CuAu-type InCuTe₂; r2SCAN; formation energy -0.36 eV per atom; vs expt.: InCuTe2 (I-42d): formation enthalpy = -107.1 kJ/mol
AlCuAg (space group #216); EAM (force field); elastic constant C11 118.9 GPa; elastic constant C12 86.05 GPa; elastic constant C44 -7.25 GPa
CrKTe₂ (space group #160); r2SCAN; density 4.83 g/cm³; energy above competing phases -34 meV/atom; cohesive energy 3.03 eV/atom
Cs3AsO4 (space group R3m); HSE06; theoretical band gap 5.11 eV
2H-PbI₂; vdW-DF-cx; volume 41.6 Å³ per atom; vs expt.: volume = 41.79 Å³/atom (diffraction)
CaCoF4 (space group I41/a), double counting: following, kelvin: 1200; PBEsol+DMFT at 1200 K, paramagnetic; paramagnet's gap by DMFT 7.2 eV; paramagnet's largest lasting local moment along one axis by DMFT 2.9 μB; largest instantaneous local moment along one axis by DMFT 2.95 μB
SmSI (space group #59); r2SCAN+rVV10; density 4.79 g/cm³; energy above competing phases 31 meV/atom; vs expt.: SmSI (rhombohedral, R-3m): density = 5.27 g/cm³ (X-ray density)
Si, doped with 10^20.45 cm⁻³ Ga, grown at 1200 °C; VASP (PBEsol with hybrid band edges); log10 of the holes per cm³ 20.44; acceptor level 0.0431 eV; log10 of the solubility per cm³ 20.04; supersaturation 0.251 eV
PdIn (space group #187), cell parameters taken from LiPd; PET-OMat-S (machine-learned potential); lowest optical phonon at the zone centre (negative if imaginary) 150.2 cm⁻¹
Lu₆O₇S₂ (space group #164); HSE06 with spin-orbit coupling; theoretical band gap 4.21 eV
NF3 (space group P63mc); the Bethe-Salpeter equation for an X-ray absorption spectrum (on r2SCAN's bands); cross-section at the first peak of the N K edge by the Bethe-Salpeter equation 25.943 Mb
alpha-MoSi₂; r2SCAN; shear modulus 196.3 GPa; Young's modulus 454 GPa; vs expt.: shear modulus = 162.9 GPa (tetragonal, 298 K, about 95% dense, 5.966 g/cc), Young's modulus = 407 GPa